Simulation summary

compound & space group & system & functional & remark & result & experimental value \\
\hline
TiFe$_{2}$Zn & P4/mmm, tetragonal & - & DFT-r2SCAN & - & interband imaginary permittivity ε″ at 0.5 eV 53; interband imaginary permittivity ε″ at 0.75 eV 42; interband imaginary permittivity ε″ at 1 eV 35; interband imaginary permittivity ε″ at 1.25 eV 32; interband imaginary permittivity ε″ at 1.5 eV 28; interband imaginary permittivity ε″ at 2 eV 24 & - \\
Sr$_{3}$(BO$_{3}$)P & P6$_{3}$/mmc, hexagonal & - & DFT-r2SCAN & - & bulk elastic modulus 61 GPa & - \\
ordered Cu$_{2}$Cd$_{0.5}$Zn$_{0.5}$SnS$_{4}$ & P$\bar{4}$2m, tetragonal & Sb dopant on a Sn site, site 1d at 0.5 0.5 0 & r2SCAN with HSE06 band edges & - & emission linewidth at 300 K for hole capture by the 0 charge state 0.22 eV & - \\
Ti$_{4}$AuAlC$_{2}$ & P$\bar{6}$m2, hexagonal & - & DFT-r2SCAN & - & resistivity–mean free path product along the worst axis 24.3 ×10⁻¹⁶ Ω m²; current spin polarization 6 % & - \\
LaPd2Al8 & C2/m & - & DFT-r2SCAN & - & elastic constant C$_{11}$ 164 GPa; elastic constant C$_{12}$ 60.5 GPa; elastic constant C$_{13}$ 66.5 GPa; elastic constant C$_{22}$ 201 GPa; elastic constant C$_{23}$ 50.6 GPa; elastic constant C$_{33}$ 201 GPa & - \\
CsCl-type AuZn & - & - & the RPA on formation and cohesion (on r2SCAN's orbitals) & - & RPA formation energy -0.25 eV atom⁻¹; RPA cohesive energy 2.45 eV atom⁻¹ & formation enthalpy -46.1 kJ/mol (298 K) \\
La$_{3}$Y$_{3}$InGa$_{2}$Ge$_{3}$ & C2, monoclinic & -3% biaxial strain in the (001) plane & DFT-r2SCAN & - & calculated E$_{gap}$ 0.0 eV & - \\
ordered Mg$_{0.5}$Zn$_{0.5}$O & Pmc2$_{1}$, orthorhombic & Li dopant on a Mg site & r2SCAN with HSE06 band edges & further charges may be stable & 300 K emission peak width (FWHM) for capture of a CBM electron by the 0 charge state 0.56 eV & - \\
Mg$_{3}$Sn$_{2}$O$_{7}$ & Cmc2$_{1}$, orthorhombic & - & DFT-r2SCAN & - & density 5.30 g/cm³; energy above the convex hull of competing phases 70 meV per atom; cohesive energy of the solid 4.99 eV atom⁻¹ & - \\
ordered Ga$_{0.5}$Al$_{1.5}$BAs$_{3}$ & P3m1, trigonal & - & DFT-r2SCAN & - & min. optical phonon freq. at Γ (imag. as negative) 48.24 cm⁻¹; lattice thermal conductivity (κ$_{xx}$ + κ$_{yy}$ + κ$_{zz}$)/3 at 300 K 25.48 W/(m·K); phonon thermal conductivity perpendicular to the c-axis at 300 K 29.70 W/(m·K); mean phonon thermal conductivity κ$_{ph}$ at 300 K, excluding phonon-isotope scattering 25.81 W/(m·K) & - \\
ordered AgIn$_{0.5}$Ga$_{0.5}$TeSe (1 1 0) surface & C2, monoclinic & Se-terminated, with Ga beneath, from the bulk band edges & r2SCAN+rVV10 & - & CBM depth below vacuum 4.9 eV & - \\
HfZrCuIn & P4mm, tetragonal & - & DFT-r2SCAN & - & intensity reflection coefficient at 450 nm 43 %; intensity reflection coefficient at 550 nm 48 %; intensity reflection coefficient at 633 nm 53 %; intensity reflection coefficient at 650 nm 55 % & - \\
Ni2MnGeO6 & R3 & - & r2SCAN+U & - & mean Bader charge on nickel atoms 1.34 e; mean Bader charge on manganese atoms 2.02 e; mean Bader charge on germanium atoms 2.52 e; mean Bader charge on oxygen atoms -1.20 e & - \\
BaMgZnSn$_{2}$ & I$\bar{4}$m2, tetragonal & - & DFT-r2SCAN & - & resistivity–mean free path product along the worst axis 67.4 ×10⁻¹⁶ Ω m² & - \\
CoIn$_{2}$SnO$_{6}$ & R3, rhombohedral & at 600 K & r2SCAN+U & - & lattice thermal conductivity along the a axis 4.6 W/(m·K); κ$_{lat}$ (b axis) 4.6 W/(m·K); lattice thermal conductivity κ$_{l}$ in the c direction 4.6 W/(m·K) & - \\
Rb$_{2}$BaP$_{4}$O$_{12}$ & I$\bar{4}$, tetragonal & - & DFT-r2SCAN & - & elastic constant C$_{11}$ 47.0 GPa; elastic constant C$_{12}$ 5.8 GPa; elastic constant C$_{13}$ 12.8 GPa; elastic constant C$_{33}$ 55.0 GPa; elastic constant C$_{44}$ 19.3 GPa; elastic constant C$_{66}$ 17.2 GPa & - \\
V$_{3}$AuC$_{2}$ & P6$_{3}$/mmc, hexagonal & - & DFT-r2SCAN & - & per-atom electron population of the occupied V(3d) states 3.8; V 3d-band center vs. E$_{F}$ (occupied states) -3.13 eV; per-atom electron population of the occupied Au(5d) states 9.6; Au 5d-band center vs. E$_{F}$ (occupied states) -4.93 eV; per-atom electron population of the occupied C(2p) states 3.3; C 2p-band center vs. E$_{F}$ (occupied states) -4.82 eV & - \\
TeO$_{2}$ & C2, monoclinic & at 3 GPa & DFT-HSE06 & - & calculated direct gap E$_{g}$,dir 4.213 eV & TeO2 (alpha-TeO2 (paratellurite), P41212) at ambient pressure: smallest direct gap 3.79 eV (powder, diffuse reflectance spectroscopy) \\
Rb$_{3}$Y$_{2}$PaS$_{6}$ & C2/m, monoclinic & - & r2SCAN+rVV10 & - & plasma energy ħω_p 1.12 eV; root-mean-square Fermi velocity 1.52 ×10⁵ m/s; λ × ρ$_{0}$ 67.4 ×10⁻¹⁶ Ω m²; lowest plasma frequency ω$_{p}$ 0.60 eV; ω$_{p}$,max 1.36 eV; resistivity–mean free path product along the best axis 47.9 ×10⁻¹⁶ Ω m² & - \\
Ag$_{3}$Zn$_{2}$Ga$_{3}$ & P$\bar{1}$, triclinic & - & DFT-r2SCAN & - & elastic constant C$_{45}$ 10.8 GPa; elastic constant C$_{46}$ -4.1 GPa; elastic constant C$_{56}$ -7.0 GPa & - \\
Hf$_{4}$Ni$_{3}$As$_{8}$ & P$\bar{4}$m2, tetragonal & - & DFT-r2SCAN & - & resistivity–mean free path product along the worst axis 78.8 ×10⁻¹⁶ Ω m² & - \\
Zr$_{3}$PtCu$_{2}$Al$_{3}$ & P$\bar{6}$2m, hexagonal & - & DFT-r2SCAN & - & ħω_p,a 2.0 eV; Drude plasma energy ħω_p in the c direction 3.5 eV & - \\
C14 Laves phase TbTc$_{2}$ (0001) surface & - & terminated by half a layer of Tc, with Tb beneath & DFT-r2SCAN & - & mean of the two principal surface stresses (tension positive) 2.9 N/m & - \\
Mn$_{4}$Au$_{2}$CN & P$\bar{3}$m1, trigonal & - & DFT-r2SCAN & - & V$_{zz}$ at the C nucleus -0.63 ×10²¹ V/m²; V$_{zz}$ at the N nucleus -0.62 ×10²¹ V/m²; modulus of the nitrogen nuclear quadrupole coupling e²Qq/h 0.304 MHz; highest N NQR frequency 0.264 MHz & - \\
Ac$_{2}$GeCl$_{2}$ & P$\bar{3}$m1, trigonal & - & r2SCAN+rVV10 & - & average electron effective mass 0.40 m_0 & - \\
LiFeGe$_{2}$O$_{6}$ & C2/c, monoclinic & - & r2SCAN+U & - & V$_{zz}$ at the Ge nucleus -7.22 ×10²¹ V/m²; electric field gradient asymmetry η at the germanium nucleus 0.22; modulus of the germanium nuclear quadrupole coupling e²Qq/h 34.2 MHz; highest Ge NQR frequency 5.68 MHz & - \\
WC-type NbN & P-6m2 & electrons & HSE06 + SOC & - & Seebeck coefficient at 900 K and a carrier concentration of 1e+18 cm⁻³ 47 uV/K; Seebeck coefficient at 900 K and a carrier concentration of 1e+19 cm⁻³ 45 uV/K; Seebeck coefficient at 900 K and a carrier concentration of 1e+20 cm⁻³ 25 uV/K; Seebeck coefficient at 900 K and a carrier concentration of 1e+21 cm⁻³ -59 uV/K & - \\
BaCu$_{2}$F$_{6}$ & P2$_{1}$/m, monoclinic & - & DFT-HSE06 & - & calculated lowest direct bandgap 4.76 eV & - \\
Y2MnC2 & Pnma & - & DFT-r2SCAN & - & Bader volume averaged over Y sites 15.4 Å^3; Bader volume averaged over Mn sites 15.0 Å^3; Bader volume averaged over C sites 16.2 Å^3 & - \\
NiTeO$_{4}$ & Imma, orthorhombic & - & r2SCAN+U shifted to the HSE06 gap & - & lowest photon energy with direct absorption coefficient α$_{dir}$ ≥ 1 μm⁻¹ 3.82 eV; calculated onset energy in excess of the band gap E$_{g}$ 1.00 eV; lowest photon energy with direct absorption coefficient α$_{dir}$ ≥ 10 μm⁻¹ 4.65 eV; α$_{dir}$(589 nm) 0.00 per μm; limiting efficiency of a 0.5-micrometre-thick solar cell based on the direct absorption spectrum 0.9 % & - \\
MnNi$_{4}$Ga & C2/m, monoclinic & - & DFT-r2SCAN & - & plasma energy ħω_p 3.27 eV; root-mean-square Fermi velocity 2.67 ×10⁵ m/s; λ × ρ$_{0}$ 13.1 ×10⁻¹⁶ Ω m²; lowest plasma frequency ω$_{p}$ 2.31 eV; ω$_{p}$,max 3.76 eV; resistivity–mean free path product along the best axis 10.0 ×10⁻¹⁶ Ω m² & - \\
SrAg$_{3}$Ga$_{3}$ & P2$_{1}$/m, monoclinic & - & DFT-r2SCAN & - & mean Bader charge on strontium atoms 1.39 e; mean Bader charge on silver atoms -0.30 e; mean Bader charge on gallium atoms -0.16 e & - \\